Calculations on Rh2P (Fm-3m) with PBEsol, quasi-harmonic to first order, at constant pressure, with the electrons' part, if any yield a molar heat capacity C$_p$ at room temperature using the PBEsol functional of 68.1 J/(mol K).
With PBEsol, quasi-harmonic to first order, at constant pressure, with the electrons' part, if any, we obtain for La$_3$TiSb$_5$ (P6$_3$/mcm, no. 193) a molar heat capacity C$_p$ at room temperature using the PBEsol functional of 224.1 J/(mol K). Measurements on it find a heat capacity of 224 J/(mol K) (single crystal, 300 K, relaxation calorimetry).